{"compound": "InGaSe2", "space_group": "Pmm2", "system": "sheet, 2 layers", "method": "HSE06+D3", "cleavage energy [J/m²]": 0.19}
{"compound": "BiAuOTe", "space_group": "P4/nmm", "system": "(102) slab, AuO-terminated, with Te beneath, from the bulk band edges", "method": "r2SCAN", "surface ionization energy [eV]": 4.58}
{"compound": "Y6In2C", "space_group": "Fm-3m", "method": "r2SCAN", "remark": "metallic, and in good metals electrons carry most of the heat", "bulk over shear modulus": 1.37, "longitudinal sound speed [km/s]": 4.67, "transverse sound speed [km/s]": 2.84, "mean sound speed [km/s]": 3.14, "Debye temperature [K]": 314, "minimum lattice thermal conductivity [W/(m K)]": 0.65}
{"compound": "Ba2SrCaTe4", "space_group": "P2/m", "method": "r2SCAN and r2SCAN+rVV10", "static permittivity": 11.2}
{"compound": "InTe", "space_group": "Fm-3m", "method": "r2SCAN+rVV10, from the Fermi surface", "mean plasma frequency [eV]": 6.77}
{"compound": "Ti3O", "space_group": "P-31c", "method": "r2SCAN", "volume [Å³ per atom]": 13.5, "expt.": "volume = 13.72 Å³/atom (diffraction)"}
{"compound": "V2Ir3Ga", "space_group": "P4/mmm", "method": "HSE06", "calculated band gap [eV]": 0.00}
{"compound": "Ni3ZnSi2", "space_group": "P1", "method": "r2SCAN", "nearest neighbours (Ni–Si) [Å]": 2.22, "nearest neighbours (Ni–Zn) [Å]": 2.39}
{"compound": "Li13Cd3", "space_group": "Amm2", "method": "r2SCAN", "width of hyperbolic range [eV]": 0.00, "mean interband ε2 from 800 to 2500 nm": 25}
{"compound": "Sr2FeRuO6", "space_group": "C2/m", "method": "r2SCAN+U and HSE06", "strongest infrared line [cm-1]": 236, "strongest infrared line's intensity [km/mol]": 2480, "total infrared intensity [km/mol]": 15992, "highest polar longitudinal frequency [cm-1]": 759}
{"compound": "FeNi", "space_group": "I41/amd", "method": "r2SCAN", "mean Bader basin volume (Fe) [Å³]": 10.8, "mean Bader basin volume (Ni) [Å³]": 11.8}
{"compound": "Fe2PtPdNi2", "space_group": "P4/mmm", "system": "(110) surface, 7.4 Å film", "method": "HSE06", "density of states within about 0.2 eV of the Fermi level [states/eV per atom]": 0.265, "spin polarisation near the Fermi level [%]": -30.52, "largest spin moment on one atom [μB]": 3.484}
{"compound": "cesium hydrogen monofluorophosphate", "space_group": "P-1", "method": "r2SCAN", "volume [Å³ per atom]": 16.3}
{"compound": "Mg15Mn", "space_group": "P-6m2", "method": "r2SCAN", "elastic constant (C11) [GPa]": 73.3, "elastic constant (C12) [GPa]": 29.9, "elastic constant (C13) [GPa]": 19.4, "elastic constant (C33) [GPa]": 82.4, "elastic constant (C44) [GPa]": 25.7}
{"compound": "K2Co(C2O4)2·6H2O", "space_group": "P2_1/c", "method": "r2SCAN+U+rVV10", "quadrupole coupling size (Co) [MHz]": 113, "highest NQR line (Co) [MHz]": 23.3}
{"compound": "2H-WSe2", "space_group": "P63/mmc", "system": "Zn on W's site, in the growth that favours it most", "method": "r2SCAN+rVV10 with HSE06 band edges", "remark": "further charges may be stable", "formation energy with Fermi level in mid gap [eV]": 3.54}